Computed values

We ran DFT (LDA) on CaCd$_2$P$_2$ (P-3m1, No. 164) and found that its volume per atom is 20.9 Å³ per atom. Experimentally, CaCd2P2 (P-3m1) has a volume of 22.28 Å³/atom (diffraction).